First-principles data

Task: estimate the HSE06 result for β-CsPbBr3 (uniaxially strained by -3% along [001], zero transverse strain).
Answer: calculated E_g^dir 2.467 eV, harmonic mean of the directional hole effective masses 0.199 m0, strain-induced change in total energy 6.588 meV per atom and uniaxial normal stress (compression negative) -1.652 GPa
In the lab, unstrained CsPbBr3 (Pnma) shows a hole mass of 0.26 m_e (angle-resolved photoelectron spectroscopy).

Q: What does r2SCAN give for monoclinic Au3InAl [P2_1/m, monoclinic]?
A: The elastic shear modulus is 17.2 GPa, the Young's modulus is 48.5 GPa, the negative ratio of transverse to axial strain is 0.41, the crystal density is 12.8 g/cc, the K is 83.2 GPa and the universal anisotropy is 1.8.